Calculated properties

AlCuLaSrO₅ (Pbcm)
functional: r²SCAN
nearest-neighbour Al–O distance: 1.74 Å
nearest-neighbour Cu–O distance: 1.92 Å
nearest-neighbour La–O distance: 2.30 Å
nearest-neighbour Sr–O distance: 2.59 Å

AuO₂F₄ (P1̄)
functional: r2SCAN+rVV10
theoretical band gap E_g: 0.3 eV

CaAg2Ge2 (I4/mmm)
functional: r²SCAN
maximum phonon energy: 33 meV

Ni₅Na₄O₁₀ (P1̄)
functional: r2SCAN+U
remark: without scattering by spins
κ_L along a at room temperature (BTE, r2SCAN+U): 9.74 W/(m K)
κ_lat,b (300 K, BTE, r²SCAN+U): 6.12 W/(m K)
r²SCAN+U Boltzmann transport lattice thermal conductivity κ_lat along [001] at room temperature: 7.20 W/(m K)
r2SCAN+U Boltzmann-transport lattice thermal conductivity κ_l along the highest-κ direction at room temperature: 10.76 W/(m K)
r2SCAN+U BTE mean phonon thermal conductivity at room temperature neglecting phonon-isotope scattering: 8.44 W/(m K)

ScSb₃Te₆ (C2/m)
functional: HSE06+D3
cell volume per atom: 30 A^3/atom

K₆I₅Br (C2/m)
functional: r2SCAN+rVV10
theoretical min. direct gap: 4.55 eV
theoretical energy gap including spin-orbit interaction: 4.25 eV

K3Sr2NpO6 (C2/m)
functional: r²SCAN
saturation magnetization: 0.11 T

Al₂ZnFe (P4/mmm)
functional: r²SCAN
Néel point: 515 K
T_MF: 728 K
asymptotic Curie temperature: -987 K
magnon bandwidth: 468 meV

h-BN (P6₃/mmc), B_N-B_N complex
functional: HSE
binding energy (Fermi energy at mid-gap, > 0 is attractive): 3.16 eV
binding energy (Fermi energy at the conduction band edge, > 0 is attractive): -0.73 eV
binding energy (neutral defects, > 0 is attractive): 3.16 eV

Pb₂GeS₄ (P2₁/c)
functional: r2SCAN and r2SCAN+rVV10
high-frequency dielectric constant: 7.53
lattice contribution to the permittivity ε_latt: 18.6
RI: 2.74
birefringence: 0.212
sub-bandgap reflectance: 0.217
electronic polarizability: 29.2 Å³ per formula unit

CdI2-type GeI₂ (P3̄m1), after r2SCAN+rVV10 structural relaxation
functional: PBE0
theoretical min. direct gap: 3.25 eV
observed: band gap 2.59 eV (optical measurement)

LaCrS3 (Pnma)
functional: r²SCAN
B/G ratio: 1.74
longitudinal sound velocity: 5.74 km s⁻¹
transverse elastic wave velocity v_t: 3.27 km s⁻¹
Debye-averaged speed of sound: 3.64 km s⁻¹
θ_D: 400 K
minimum lattice thermal conductivity: 0.93 W/(m K)

Ca₂NF (Fd3̄m), Mn_Ca, growth conditions giving the lowest defect formation energy
functional: r2SCAN with HSE06 band edges
defect formation energy of the +3 charge state for E_F at the valence band edge: -2.37 eV
defect formation energy of the +2 charge state for E_F at the valence band edge: -2.36 eV
defect formation energy of the -1 charge state for E_F at the valence band edge: 2.41 eV
defect formation energy of the -2 charge state for E_F at the valence band edge: 4.86 eV
defect formation energy of the -3 charge state for E_F at the valence band edge: 7.79 eV

SrCa2MgPd (P4/mmm)
functional: r²SCAN
magnetic moment per atom: 0.1 μB/atom

LaAuAl4Si2 (R-3m)
functional: r²SCAN
reflectivity at 450 nm: 49 %
reflectivity at 550 nm: 50 %
reflectivity at 633 nm: 50 %
reflectivity at 650 nm: 49 %

majindeite (Mo₃Mg₂O₈), F_O, Wyckoff 6c, x = 0.49, y = 0.51, z = 0.58
functional: HSE
remark: further charges may be stable
(+1/0) charge transition level above the VBM: 2.29 eV
(+1/0) charge transition level below the CBM: 0.69 eV

PtBaAs₂ (P2/m)
functional: HSE
theoretical band gap E_g: 0.0 eV

InCl (Cmcm)
functional: r2SCAN+rVV10
wavenumber shift per unit pressure of the highest-lying mode: 8.0 cm-1/GPa
Grüneisen parameter γ_i of the highest-wavenumber mode: 1.10
lowest Grüneisen parameter among modes from 50 cm-1 upward: -0.1
modulus of volume elasticity: 20 GPa

BiNiAs (Pmn2₁)
functional: HSE
theoretical energy gap including spin-orbit interaction: 0.00 eV

CoY (I4₁/amd)
functional: r²SCAN
maximum local magnetic moment: 1.38 μ_B
saturation magnetization: 0.00 T
magnitude of the spin polarization at the Fermi level: 0.00 %
E(lowest non-FM order) − E(FM): -71 meV per magnetic atom
observed: CoY (amorphous): saturation moment per atom 0.3 μB (film, 4.2 K)

SnCdSr₄P₂As₂ (Pm)
functional: r²SCAN
minimum optical phonon frequency ω_min at the Γ point (imaginary modes negative): 38.17 cm^-1

W3Mo3Ni2 (P4mm), +4.5% shear strain between [001] and [110]
functional: r²SCAN
average nearest-neighbor distance ⟨d_NN⟩: 2.676 Å
shortest Ni–X distance (X in the first shell): 2.673 Å
d_max from Ni to its first coordination shell: 2.791 Å

Pm-3n V3Sb(111) on Fm-3m HgF2(111)
functional: r2SCAN+rVV10
minimum interfacial distance: 1.84 Å
interface dipole: -1.87 eV

VNi5Cu2 (I4/mmm)
functional: r²SCAN
E_form: -0.1 eV atom⁻¹